Simulation summary

Mg₆CuIn₃ (space group #11) by DFT (r2SCAN) -> Cu 3d PDOS at E_F (states/eV/Cu atom) 0.058, In 5s PDOS at E_F (states/eV/In atom) 0.091, In 5p PDOS at E_F (states/eV/In atom) 0.56
TlInS₂ (space group #166), free carriers (electrons) by r2SCAN + SOC (remark: The undoped crystal's own electrons and holes change the coefficient by 10 μV/K or more up to 10¹⁸ per cm³ at 900 K, and the second set's often at heavier doping and lower temperature too. Those values hang on the gap, and on giving electrons and holes the same relaxation time. r2SCAN usually makes a gap too narrow. HSE06 gives these bands a gap of 1.21 eV) -> highest power factor normalised by the relaxation time at 300 K 14 ×10¹⁰ W/(m K² s), highest power factor normalised by the relaxation time at 600 K 38 ×10¹⁰ W/(m K² s), highest power factor normalised by the relaxation time at 900 K 61 ×10¹⁰ W/(m K² s)
Y₃ScC₂Te₂ (space group #156) by DFT (r2SCAN) -> minimum Sc–C interatomic distance 2.49 angstrom, minimum Y–C interatomic distance 2.54 angstrom, minimum Sc–Te interatomic distance 2.96 angstrom, minimum Y–Te interatomic distance 3.11 angstrom
ScHf₃Ir₁₂ (space group #123) by DFT (r2SCAN) -> ε″ (interband, 3 eV) 23, ε″ (interband, 5 eV) 16
BeGa₂SnN₄ (space group #121) by r2SCAN+rVV10 -> magnetic moment 0.00 μB/atom
La₅Pt₂Bi (space group #140) by DFT (r2SCAN) -> magnetization 0.030 T, spin polarization at the Fermi level 3 %
Na6VF8 (space group Fm-3m) by r2SCAN+U -> width of the fully spin-polarized energy window below the VBM 5.19 eV, energy separation between the spin-up and spin-down conduction band minima 0.16 eV
CaZnHf₂N₄ (space group #63) by DFT (r2SCAN) -> Zn NQCC (absolute value) 5.05 MHz, highest-frequency Zn NQR line 1.44 MHz, principal EFG component V_zz at the Hf site 8.06 ×10²¹ V/m², EFG asymmetry parameter η at the Hf site 0.00, Hf NQCC (absolute value) 657 MHz, highest-frequency Hf NQR line 141 MHz
MgCrF₅ (space group #15) by hybrid DFT (HSE06) -> theoretical band gap 4.84 eV
NaTlCl₂ (space group #166) by r2SCAN+rVV10 -> average QTAIM charge of Na 0.88 e, average QTAIM charge of Tl 0.71 e, average QTAIM charge of Cl -0.80 e
K₂Pd₃Ag (space group #166) by DFT (r2SCAN) -> ε″ (interband, 3 eV) 7.9, ε″ (interband, 5 eV) 3.2
RbH₂I (space group #59) by r2SCAN + SOC -> spin-splitting energy ΔE (VB) 0.00 meV, linear-in-k valence-band spin-splitting parameter 0.00 eV Å, spin-orbit-induced spin splitting in the conduction band 0.00 meV, conduction band spin splitting parameter α_c 0.00 eV Å
MnFe₅CoGe (space group #10), P2/m ordered phase, 29% dissimilar pairs by hybrid DFT (HSE06) -> electronic density of states near the Fermi level (within about 0.4 eV) 0.352 states/eV per atom, spin polarization near E_F -27.74 %, largest atomic spin magnetic moment 3.212 Bohr magnetons
Ce₅Tl₃ (space group #140) by DFT (r2SCAN) -> convex hull distance ΔE_hull 0.0 meV/atom, atomisation energy per atom 3.63 eV per atom, ρ 8.72 g/cm^3, ΔH_f (incl. SOC) -0.415 eV per atom
MnVAsO₆ (space group #163) by r2SCAN+U -> Mn local moment 4.26 Bohr magnetons, V local moment 0.17 Bohr magnetons
Y3RuIn3Si2 (space group P-62m), 99Ru Mössbauer spectrum by DFT (r2SCAN) -> Ru isomer shift relative to Ru metal -0.47 mm/s, ruthenium nuclear quadrupole coupling e²Qq 0.42 mm/s, principal EFG component V_zz at the Ru site 5.45 ×10²¹ V/m², EFG asymmetry parameter η at the Ru site 0.00
V₂MnNi₉ (space group #123) by DFT (r2SCAN) -> principal EFG component V_zz at the V site 0.66 ×10²¹ V/m², EFG asymmetry parameter η at the V site 0.00, V NQCC (absolute value) 0.830 MHz, highest-frequency V NQR line 0.178 MHz, principal EFG component V_zz at the Mn site 0.56 ×10²¹ V/m², EFG asymmetry parameter η at the Mn site 0.00
SbB₂O₄F (space group #145) by DFT (r2SCAN) -> C15 -10.1 GPa
GaN (space group #136) by DFT (r2SCAN) (remark: without LO-TO splitting) -> highest phonon wavenumber at q = 0 (without LO–TO splitting) 750 1/cm [expt.: GaN (F-43m): highest zone-centre phonon 552 cm⁻¹]
MgSc₅Ni₃Ag₃ (space group #44) by HSE12s -> theoretical band gap 0.00 eV
BaPd2F8 (space group C2/m) by DFT (r2SCAN) -> Bader volume averaged over Ba sites 25.5 Å³, Bader volume averaged over Pd sites 12.5 Å³, Bader volume averaged over F sites 15.0 Å³
La₂CoPd₃Ge₄ (space group #99), La-site Ca (18-fold site), 1 of 8 replaced by DFT (r2SCAN) -> substitution energy E_sub 0.93 eV
La4NS3Cl3 (space group P63mc), neutral N vacancy, N-rich by DFT (r2SCAN) -> E_f 4.42 eV
CuGaCrO₄ (space group #20) by r2SCAN+U -> magnetic moment 0.00 μB/atom